Calculated properties

Crystal & Symmetry & Case & Method & Remark & Result & measured \\
\hline
Mg$_2$NiAg & P4/mmm, tetragonal & Au$_{Ag}$ center, 1 of 8 replaced & r2SCAN meta-GGA & - & relative change in volume per atom -0.498 % & - \\
MnMoO4 & C2/m & - & r²SCAN+U & - & calculated VBM–CBM gap 2.25 eV & - \\
KN$_3$(112)/Ag$_2$ZnSnS$_4$(001) stack & - & - & r²SCAN+rVV10 with HSE06 band edges & - & VBM of the film relative to the substrate -0.852 eV; CBM of the film relative to the substrate 3.34 eV & - \\
InAl$_4$As$_2$Sb$_3$ & Cm, monoclinic & under uniaxial strain of +2% in the [010] direction & CAM-B3LYP & - & calculated VBM–CBM gap 4.35 eV & - \\
HfTiNiIr & F-43m, cubic & - & r2SCAN meta-GGA & - & calculated electronic band gap E$_g$ with SOC included 0.00 eV & - \\
Ti$_5$CrSb$_2$ & I4/mcm, tetragonal & - & r2SCAN meta-GGA & - & PDOS(E$_F$) of titanium 3d orbitals per eV per atom of Ti 0.92; PDOS(E$_F$) of chromium 3d orbitals per eV per atom of Cr 0.48; PDOS(E$_F$) of antimony 5s orbitals per eV per atom of Sb 0.008; PDOS(E$_F$) of antimony 5p orbitals per eV per atom of Sb 0.064 & - \\
MgAu$_8$ & I4/mmm, tetragonal & - & r2SCAN meta-GGA & - & PDOS(E$_F$) of gold 5d orbitals per eV per atom of Au 0.098 & - \\
CuVF$_6$ & I4/mmm, tetragonal & - & HSE06 hybrid DFT & - & size of the largest magnetic moment inside any copper atomic sphere 0.85 Bohr magnetons; size of the largest magnetic moment inside any vanadium atomic sphere 0.75 Bohr magnetons & - \\
VFeCoIr & Pmmm & - & r2SCAN meta-GGA & - & ρλ product along the least favorable axis 12.4 ×10⁻¹⁶ Ω m²; degree of spin polarization of the current -54 % & - \\
Ca$_2$YTaO$_6$ & P2$_1$/c, monoclinic & - & r2SCAN meta-GGA & - & second-order elastic constant C$_{11}$ 249 GPa; second-order elastic constant C$_{12}$ 117 GPa; second-order elastic constant C$_{13}$ 85.5 GPa; second-order elastic constant C$_{22}$ 290 GPa; second-order elastic constant C$_{23}$ 84.5 GPa; second-order elastic constant C$_{33}$ 271 GPa & - \\
LaZnGa$_3$ & I-4m2, tetragonal & - & r2SCAN meta-GGA & - & ρ$_0$ × λ (∥ c) 38.81 10⁻¹⁶ Ω m² & - \\
Au5Sn & Cmmm & - & r2SCAN meta-GGA & - & σ$_{abs}$/V for a small spherical nanoparticle in water at λ = 400–700 nm 22 μm²/μm³; σ$_{abs}$/V for a small spherical nanoparticle in water at λ = 700–1350 nm 2.6 μm²/μm³ & - \\
Sr$_3$Fe$_2$O$_5$ & Immm, orthorhombic & - & r²SCAN+U & - & m*$_{DOS}$ (electrons) 1.4 m₀; conduction band effective density of states N$_c$ at room temperature 4.1e+19 per cm³; gap to the next-higher conduction band in the same spin channel 0.96 eV; valence-band hole effective mass 1.9 m₀; density-of-states mass m$_d$* for holes 8.7 m₀; valence band effective density of states N$_v$ at room temperature 6.5e+20 per cm³ & - \\
CuMnO$_2$ & P-1, triclinic & under uniaxial strain of -2% in the [100] direction & DFT (PBEsol) & - & mean atomic volume 11.1 Å³ per atom & unstrained CuMnO2 (C2/m): volume 11.38 Å³/atom (diffraction) \\
HgScAu$_2$Si$_2$ & P-6m2, hexagonal & +3% equibiaxial strain in (0001) & PET-OMAD-S (machine-learned potential) & without LO-TO splitting & highest phonon wavenumber at q = 0 (without LO–TO splitting) 284 cm^-1 & - \\
La$_2$CuAu$_2$ & C2/m, monoclinic & - & r2SCAN meta-GGA & - & reflectivity (450 nm) 41 %; reflectivity (550 nm) 56 %; reflectivity (633 nm) 64 %; reflectivity (650 nm) 64 % & - \\